Formula; Space group; Case; experiment; Functional; V/N [Å³ per atom]
MgNiSi; P4/nmm; -; -; r2SCAN meta-GGA; 14.9
La2Pd3Cu2; Cmcm; -; -; r2SCAN meta-GGA; 20.2
Co; I4/mmm; -; Co (Fm-3m): volume = 11.17 Å³/atom (diffraction); DFT (PBEsol); 10.7
SrCo2B2N; I4/mmm; at 5 GPa; -; mBEEF; 10.7
Sr2Ag2Al3; C2/m; -; -; r2SCAN meta-GGA; 24.1
SnO2; P1; -; SnO2 (P42/mnm): volume = 11.97 Å³/atom (diffraction); DFT (PBEsol); 26.8
SrEuF4; P4/mmm; -; -; r2SCAN meta-GGA; 16.3
ordered Hf1.5Ti2.5Zn; Amm2; -; -; DFT (PBEsol); 17.5